Task: estimate the r2SCAN result for SrCuNiP2 in I-4m2, No. 119.
Answer: average DOS within approximately ±0.2 eV of the Fermi level 0.299 states/eV per atom, orientationally averaged unscreened plasma frequency 4.107 eV, ω_p (basal plane) 4.180 eV, c-axis Drude plasma frequency 3.957 eV, direction-averaged ρλ 17.29 10⁻¹⁶ Ω m² and (ρλ)_ab 17.07 10⁻¹⁶ Ω m²

Task: estimate the r²SCAN+rVV10 result for Mn3Sn in Fm-3m, No. 225 (uniaxial strain ∥ [001]: -4.5%) (remark: not the ground state).
Answer: average DOS within approximately ±0.2 eV of the Fermi level 0.784 states/eV per atom, average band velocity magnitude at E_F 3.709 10⁵ m/s, spin polarization near the Fermi level -53.75 % and largest single-site spin moment (m_max) 3.894 μ_B
Measurements on unstrained Mn3Sn (P63/mmc) find an ordered moment of 2.54 μB (single crystal, for Mn, single-crystal neutron diffraction at 300 K).

Q: What does PBEsol+D3(BJ) give for BaAu2GaGe in I-4m2?
A: The average DOS within approximately ±0.2 eV of the Fermi level is 0.447 states/eV per atom.

Q: What does r2SCAN give for TiCo4Ga in F-43m, No. 216 (fixed LuCo4Ga cell) (remark: doubtful)?
A: The average DOS within approximately ±0.2 eV of the Fermi level is 1.031 states/eV per atom, the spin polarization near the Fermi level is -53.46 % and the largest single-site spin moment (m_max) is 1.975 μ_B.